First-principles data

formula & symmetry & experiment & theory & remark & result \\
\hline
MgZr(BO3)2 & R-3 & - & HSE & with a line 98% as strong at 1258 cm⁻¹ & frequency of the strongest Raman line in HSE06 482 cm⁻¹ \\
Cu2O2RbTl & P-4m2 & - & r2SCAN+U & - & bulk modulus 26 GPa \\
CoFe2Ta2V & C2/m & - & r2SCAN+rVV10 & doubtful & density of states within about 0.4 eV of the Fermi level 1.006 states/eV per atom; spin polarisation near the Fermi level -9.52 %; largest spin moment on one atom 2.284 μB \\
GeN4Si2 & P-3 & - & r²SCAN & - & volume 11.0 Å³/atom \\
HI2Pa & R3m & - & r2SCAN+rVV10 & - & sizes of spin moments (with spin-orbit coupling, Pa) 1.11 μB; net spin moment (with spin-orbit coupling) 1.94 μB per formula unit \\
RbBa2IO6 & R-3 & - & r²SCAN & - & energy above hull 27 meV/atom; cohesive energy 4.20 eV/atom; density 5.61 g/cm³; formation energy with spin-orbit coupling -1.879 eV/atom \\
SrNbNO2 & Ima2 & SrNbNO2 (alloy, I4/mcm): band gap 1.9 eV (optical absorption edge) & DD-RSH-CAM+SOC & - & calculated smallest direct gap 3.341 eV \\
MgSi3Sr2Zn4 & P-4m2 & - & r²SCAN & - & resistivity times mean free path along worst axis 136 ×10⁻¹⁶ Ω m² \\
Pd4Cu2Zn3 & P-3m1 & - & r²SCAN & - & nearest neighbours (Pd–Cu) 2.56 Å; nearest neighbours (Pd–Zn) 2.57 Å; nearest neighbours (Cu–Zn) 2.60 Å \\
Ir7PtB8Br & Pmmn & - & r²SCAN & - & density 11.79 g/cm³; energy above competing phases 61 meV/atom; cohesive energy 6.48 eV/atom; states at Fermi level 0.12 per eV per atom \\
PTi & Fm-3m & - & GGA-PBEsol & without LO-TO splitting & top optical phonon 366 cm-1 \\
HfS6Zr & Pm & - & r2SCAN+rVV10 & - & gap slope with pressure -26.5 meV/GPa; calculated gap slope with log volume 1.02 eV; hydrostatic bulk modulus 38.7 GPa \\